compound  symmetry  case  functional  remark  result  experiment
B6Ti4V  Cmmm, #65  -  DFT-r2SCAN  -  bare plasma frequency ωpl 3.50 eV; rms Fermi velocity ⟨v_F²⟩^(1/2) 3.07 ×10⁵ m/s; ρ0 × λ 13.5 ×10⁻¹⁶ Ω m²; min. plasma freq. 2.31 eV; maximum Drude plasma frequency 4.54 eV; figure of merit ρλ along the optimal transport axis 8.08 ×10⁻¹⁶ Ω m²  -
Ba8In8O19  Cm, #8  holes  r2SCAN+SOC  The holes are so heavy that they may hop rather than move in bands, which the calculation assumes  thermopower S with 1e+18 carriers/cm³ at 900 K 804 μV/K; thermopower S with 1e+19 carriers/cm³ at 900 K 606 μV/K; thermopower S with 1e+20 carriers/cm³ at 900 K 408 μV/K; thermopower S with 1e+21 carriers/cm³ at 900 K 216 μV/K  -
Ge2O7Ta2  Cmc2_1, #36  holes  HSE06+SOC  -  maximum power factor divided by relaxation time at room temperature 5.1 ×10¹⁰ W/(m K² s); maximum power factor divided by relaxation time at 600 K 13 ×10¹⁰ W/(m K² s); maximum power factor divided by relaxation time at 900 K 21 ×10¹⁰ W/(m K² s)  -
AlHgZr2  Amm2, #38  -  PET-OMat-S (machine-learned potential)  -  lowest q = 0 optical phonon frequency ν_opt (minus sign if imaginary) 81.88 cm-1  -
Ti5Si3 on top of AlGaN2 (000-1)  -  -  DFT-r2SCAN  -  interface energy 0.09 J m-2  -
CaF12K4Mn3  Im-3m, #229  -  r2SCAN+U  -  average QTAIM atomic volume of K 19.8 Å3; average QTAIM atomic volume of Ca 10.8 Å3; average QTAIM atomic volume of Mn 9.6 Å3; average QTAIM atomic volume of F 15.7 Å3  -
spinel CdIn2O4  Fd-3m, #227  -  DFT-r2SCAN  -  mean atomic volume 13.9 Å3/atom  volume = 13.75 Å³/atom (diffraction)
O6SbTiY  P312, #149  -  r2SCAN shifted to the HSE06 gap  -  ordinary refractive index at 589 nm 2.08; real part of the refractive index for E ∥ c at 589 nm 1.98  -
IrLaPdSb2  P4/nmm, #129  -  DFT-r2SCAN  -  absorptive part ε2 of the interband dielectric function averaged from 800 to 2500 nm 21  -
AlFe2Mn  I4/mmm, #139  germanium atom occupying an aluminum lattice site, substitution level 1/8  DFT-PBEsol  -  cell parameter a 3.955 Å; length of lattice vector c 5.613 Å; average nearest-neighbor distance at the 8-coordinate dopant site 2.407 Å; ΔV/V (per-atom volumes) 0.191 %  -
AsCsSe3  P2_1, #4  -  r2SCAN+rVV10  -  number of electrons in occupied 5p states per Cs atom 6.0; centroid of the occupied Cs 5p PDOS (E_VBM = 0) -7.81 eV; number of electrons in occupied 4s states per As atom 1.8; centroid of the occupied As 4s PDOS (E_VBM = 0) -10.38 eV; number of electrons in occupied 4p states per As atom 3.0; number of electrons in occupied 4p states per Se atom 4.4  -
Cs3Ag3Bi2  R-3m  -  DFT-HSE06  -  theoretical band gap Eg 1.58 eV  -
InS4SiTl  Pnma, #62  -  r2SCAN+rVV10  -  theoretical band gap Eg 2.90 eV  -
Ba2O4Ta  I4/mmm, #139  -  DFT-r2SCAN  -  hyperbolic bandwidth 0.43 eV; absorptive part ε2 of the interband dielectric function averaged from 800 to 2500 nm 3.0  -
AgGaSe4Zn2  I-42m, #121  nitrogen atom occupying a selenium lattice site  r2SCAN with HSE06 band edges  further charges may be stable  acceptor ionization energy (-/0) 0.25 eV; (-/0) CTL below the CBM 1.58 eV  -
F6PuV  C2/m, #12  -  r2SCAN+U  -  average Bader charge of Pu 2.39 e; average Bader charge of V 2.15 e; average Bader charge of F -0.76 e  -